First-principles data

Crystal & Space group & expt. & Theory & Bulk modulus [GPa] \\
\hline
C15 TaV$_2$ & - & bulk modulus 194 GPa (resonant ultrasound spectroscopy) & OFR2 & 212 \\
Ba3Te2O9 & P63/mmc & - & r2SCAN meta-GGA & 76 \\
orthorhombic SrMg$_2$O$_3$ & Immm, No. 71 & - & r2SCAN meta-GGA & 123 \\
TlCu2S2 & I4/mmm & - & r²SCAN+rVV10 & 52 \\
tetragonal LiLa$_2$CuO$_2$S$_2$ & P$\bar{4}$m2, No. 115 & - & SevenNet-l3i5 (machine-learned potential) & 77 \\
La2MnPt4Si3 & P-4m2 & - & r2SCAN meta-GGA & 143 \\
tetragonal SrTiRuP$_2$ & I$\bar{4}$m2, No. 119 & - & r2SCAN meta-GGA & 88 \\
cubic VRu$_3$ & Pm$\bar{3}$m, No. 221 & - & DFT (PBEsol) & 304 \\
tetragonal MnRu$_4$Pb$_3$ & I4/mmm, No. 139 & - & DFT (PBEsol) & 176 \\
tetragonal VSiSb & P4/nmm, No. 129 & - & DFT (PBEsol) & 142 \\
tetragonal Cu$_4$Ge & I4/m, No. 87 & - & r2SCAN meta-GGA & 148 \\
hexagonal Sc$_{10}$Ge$_3$Sb$_3$ & P$\bar{6}$2m, No. 189 & - & r²SCAN+rVV10 & 87 \\